TiV2W in F-43m
functional: DFT (r2SCAN)
net magnetic moment: 0.00 μB per atom

double half-Heusler Ti₂Ni₂InSb, T = 300 K
functional: DFT (r2SCAN)
lattice thermal conductivity: 14 W/(m K)
isotopically pure lattice thermal conductivity: 14 W/(m K)
lattice thermal conductivity in 100 nm grains: 7.2 W/(m K)
lattice thermal diffusivity: 6.4 mm²/s
isochoric heat capacity: 2.23 MJ/(m³ K)
heat capacity weighted anharmonic linewidth percent of frequency: 0.62

Au6Ag5Cu in Immm, (001) surface, 18.2 Å film
functional: hybrid DFT (HSE06)
work function: 4.53 eV

TlTmCdCl6 in P-31c
functional: r2SCAN+rVV10
electrons per atom (filled shells, Tl 6s): 2.0
band centre from the valence band top (filled shells, Tl 6s): -2.61 eV
electrons per atom (filled shells, Tl 6p): 0.7
electrons per atom (filled shells, Tm 5d): 1.7
electrons per atom (filled shells, Cd 4d): 10
band centre from the valence band top (filled shells, Cd 4d): -6.97 eV

TlOsF₆ in R3̄m, no. 166
functional: DFT (r2SCAN)
formation energy: -2.08 eV per atom

V6CSb2Te2 in R-3m
functional: DFT-PBEsol
volume: 16.5 Å³ per atom

marcasite-type OsSb₂
functional: r2SCAN+rVV10
formation energy: -0.06 eV per atom
lab value: formation enthalpy = -22.2 kJ/mol (powder, high-temperature direct synthesis calorimetry)

Li₃HoSb₂ in P3̄m1, no. 164, vacancy on the antimony sublattice (V_Sb)
functional: hybrid DFT (HSE06)
remark: further charges may be stable; 4f levels left out
transition level above valence band (+1/0): 0.14 eV
transition level below conduction band (+1/0): 0.00 eV

CaMg₂Bi₂ in P3̄m1, no. 164, tellurium-on-bismuth substitution (Te_Bi), growth conditions most conducive to defect formation
functional: r2SCAN+rVV10 with HSE06 band edges
remark: further charges may be stable
formation energy with Fermi level at valence band top (charge +1): -0.08 eV
formation energy with Fermi level at valence band top (charge 0): 1.03 eV

ordered Hf₀.₅Zr₀.₅O₂ in P4̄2₁m, no. 113
functional: DFT-PBEsol
remark: without LO-TO splitting
highest zone-center phonon frequency: 778 cm⁻¹

BaTi(PO4)2 in C2/m
functional: r2SCAN shifted to the HSE06 gap
refractive index at 589 nm (at 24° from c): 1.79
refractive index at 589 nm (along b): 1.80
refractive index at 589 nm (at 28° from a): 1.86

NiInSb in F4̄3m, no. 216
functional: r2SCAN+rVV10, for the best-conducting or the mean polarisation
remark: above a zero of ε1 at 0.83 eV that is too damped to count
energy of the lowest plasmon for the best-conducting or the mean polarisation: 14.43 eV

Be2ZnCdSe4 in Pc
functional: OFR2
remark: doubtful: it includes the strain energy of another functional's geometry
energy of mixing from BeZnSe2 and BeCdSe2 in the Pna21 structure: 6.140 meV/atom

MnInNO in Pmc2₁, no. 26, constrained to the MgInNO lattice
functional: TASK
density of states within about 0.2 eV of the Fermi level: 0.068 states/eV per atom
spin polarisation near the Fermi level: 80.35 %
largest spin moment on one atom: 4.482 μB

HoNiSb₂ in P4/nmm, no. 129
functional: DFT (r2SCAN)
states at Fermi level with spin-orbit coupling: 0.54 per eV per atom

Ba₂Cu₂S₃ in C2/m, no. 12
functional: DFT (r2SCAN)
r2SCAN gap without the coupling: 0.70 eV

WO₃ in P2₁/c, no. 14, cobalt interstitial defect (Coᵢ)
functional: r2SCAN with HSE06 band edges
remark: further charges may be stable
transition level above valence band (0/-1): 2.91 eV

TiO(IO₃)₂ in Cmc2₁, no. 36, T = 300 K
functional: r2SCAN+rVV10
cubic forces at classical thermal displacements percent of harmonic: 16
four phonon percent of heat carrying phonons scattering: 12
tunnelling percent of conductivity: 11

Ga₂GeO₄ in Ama2, no. 40
functional: DFT (r2SCAN)
remark: signs depend on the cell's orientation
piezoelectric strain coefficient (d15): -0.1 pC/N
piezoelectric strain coefficient (d24): 40.4 pC/N
piezoelectric strain coefficient (d31): 1.4 pC/N
piezoelectric strain coefficient (d32): 9.7 pC/N
piezoelectric strain coefficient (d33): 1.2 pC/N

Ag₄P₂S₇(001) slab in C2/c, no. 15, Ag-terminated, with S beneath, from the bulk band edges
functional: hybrid DFT (HSE06)
surface ionization energy: 6.43 eV

TaFeCoNi in Pmmm, no. 47
functional: DFT (r2SCAN)
volume: 12.2 Å³ per atom

NaEuO2 in C2/c
functional: hybrid DFT (HSE06)
calculated least direct gap: 3.12 eV

Ni₃RhSi₂ in Pmc2₁, no. 26
functional: DFT (r2SCAN)
absorption of a small sphere in water (400 to 700 nm): 14 μm²/μm³
absorption of a small sphere in water (700 to 1350 nm): 4.5 μm²/μm³

La₂NiZn in Amm2, no. 38, (001) plane strained biaxially by -1.5%
functional: DFT-PBEsol
volume: 23.8 Å³ per atom